Simulation summary

compound  symmetry  case  method  remark  result  lab value
BaCaSi  #62  -  HSE06 hybrid DFT  -  computed band gap 0.67 eV  -
Lu2S2BrCl  Pmm2  -  r2SCAN+D4  -  magnetic moment 0.00 μB/atom  -
CsPbSb  #44  -  r2SCAN meta-GGA  -  density 5.91 g/cm³; cohesive energy 2.47 eV/atom  -
NdAc  #123  -  r2SCAN meta-GGA  -  formation energy 0.01 eV/atom  -
Tl4Cd3F12  #166  -  r2SCAN meta-GGA  -  density 6.73 g/cm³; energy above competing phases 33 meV/atom; cohesive energy 3.36 eV/atom  -
Ga17In19N36 (4 nm thick) with Li-O defects  -  -  VASP (PBE)  -  level above the valence edge 0.2279 eV; log10 of the SRH lifetime -4.97 s; internal quantum efficiency at 1000 A/cm² 36.1 %  -
RbCuBr3  Pm-3m  -  DFT (PBEsol)  -  computed band gap 0.00 eV  -
LiAuCl2  R-3m  -  r2SCAN+D4  -  density 5.45 g/cm³; energy above competing phases 24 meV/atom  -
perovskite PbRuO3  #62  -  PBEsol+DMFT at 600 K  -  magnetic ions' share of the states at the poorer edge of the gap by DMFT, taken as 0 if there is no gap or a wide band sets it 0.0 %  -
LaPt2B2C (lanthanum platinum borocarbide)  #139  -  r2SCAN meta-GGA  -  shear modulus 79.4 GPa; Young's modulus 210 GPa  -
EuGd3Al4  I4/mmm  -  DFT (PBE)  -  largest atomic moment 7.08 μB; magnetisation 0.02 T; size of the spin polarisation at Fermi level 23 %; lead of parallel spins over the best other order -12 meV per magnetic atom  -
Lu2BiCl2  #164  -  r2SCAN+rVV10, for the best-conducting or the mean polarisation  -  photon energy at which transitions between bands give an ε2 of 1 for the best-conducting or the mean polarisation 0.67 eV; energy of the lowest plasmon for the best-conducting or the mean polarisation 6.80 eV  -
ThCuSi  P63/mmc  -  r2SCAN meta-GGA  -  width of the hyperbolic range of photon energy 0.00 eV; chroma C* 3; lightness L* 75; redness a* 3; yellowness b* 1; least plasma energy over polarisations 3.21 eV  -
NaI (sodium iodide)  #225  -  PET-OMAD-S (machine-learned potential)  -  volume 32.9 Å³/atom  volume 33.90 Å³/atom (diffraction)
tetragonal CsAgCl2  -  -  HSEsol  -  computed band gap 3.56 eV  CsAgCl2 (Cmcm): optical gap 4.17 eV (powder, UV-vis spectrum)
NiFe  #187  (11-20) surface, 6.2 Å film  DFT (PBEsol)  -  mean distance to the nearest neighbour 2.405 Å; distance between the film's outermost nuclei 4.894 Å; shortest distance between two atoms 2.394 Å  -
FeTiO3 (iron(II) titanate)  #9  -  r2SCAN+U  -  largest atomic moment 3.40 μB; magnetisation 0.00 T; lead of parallel spins over the best other order -23 meV per magnetic atom  FeTiO3 (ilmenite, R-3): ordered moment 4 μB (for Fe)
ZnGa2Se4 (zinc gallium selenide)  #12  -  r2SCAN meta-GGA  -  electron effective mass 0.55 m_e  -
Sr3Cr10O16  #11  -  r2SCAN+U  the magnetic order is undecided  largest atomic moment 2.99 μB; magnetisation 0.00 T; lead of parallel spins over the best other order -37 meV per magnetic atom  -
TlNiCl3  #194  -  r2SCAN meta-GGA  -  magnetic moment 0.00 μB/atom  -
Tl2LaBr5  Pnma  -  rev-vdW-DF2  -  energy to give off solid Br 1.82 eV per Br atom  -
Mo2ReAl2Si4  #21  -  DFT (PBEsol)  -  formation energy -0.52 eV/atom  -
Na2Te (sodium telluride)  #225  +1.6% uniaxial strain along [110]  SCAN  -  energy relative to the unstrained cell 1.119 meV/atom; uniaxial stress, positive in tension 0.669 GPa  -
ScRh2Al  #123  -  r2SCAN meta-GGA  -  magnetic moment 0.00 μB/atom  -
ordered InP0.5As0.5  #166  -  GFN1-xTB (tight binding)  -  volume 19.6 Å³/atom  -
K4HgP2  R-3m  temperature: 300  r2SCAN+rVV10  -  lattice thermal conductivity in its best direction at 300 K by the Boltzmann equation in r2SCAN 1.49 W/(m K); lattice thermal conductivity in its worst direction at 300 K by the Boltzmann equation in r2SCAN 1.45 W/(m K); ratio of the best direction's lattice thermal conductivity to the worst's at 300 K by the Boltzmann equation in r2SCAN 1.02; mean lattice thermal conductivity with one isotope of each element at 300 K by the Boltzmann equation in r2SCAN 1.48 W/(m K); mean width of the phonons, as a share of their frequency, in r2SCAN with dispersion forces at 300 K 3.8 %; share of the lattice thermal conductivity that is tunnelling between modes in r2SCAN with dispersion forces at 300 K 7 %  -
ThPd2  #139  -  DFT (PBE)  -  lowest plasma frequency of any direction 3.25 eV; highest plasma frequency of any direction 4.90 eV; root-mean-square Fermi velocity 6.23 10⁵ m/s; resistivity times mean free path 16.1 10⁻¹⁶ Ω m²; resistivity times mean free path, along the best axis 13.1 10⁻¹⁶ Ω m²; resistivity times mean free path, along the worst axis 28.8 10⁻¹⁶ Ω m²  -
NaY4C2H  #166  -  r2SCAN+rVV10  -  density 3.93 g/cm³; energy above competing phases 59 meV/atom; cohesive energy 4.93 eV/atom; states at Fermi level 0.48 per eV per atom  -
Ta2Ga6SnC  #166  wavelength: 532, thickness: 10  PBEsol, from the optical spectrum  -  plasma energy of the free electrons 5.75 eV  -
CsSb3O4I2  P1  -  r2SCAN meta-GGA  -  density 4.99 g/cm³; cohesive energy 3.48 eV/atom  -
AgCl (silver chloride)  #160  -  r2SCAN meta-GGA  -  density 4.87 g/cm³; energy above competing phases 43 meV/atom; cohesive energy 2.68 eV/atom  AgCl (NaCl type, Fm-3m): cohesive energy 127.5 kcal/mol; AgCl (chlorargyrite, rock salt, Fm-3m): density 5.571 g/cm³ (299 K, X-ray diffraction)
ScFe2Si2  #57  no spin  r2SCAN meta-GGA  -  density 5.55 g/cm³; cohesive energy 4.97 eV/atom; states at Fermi level 1.229 per eV per atom  -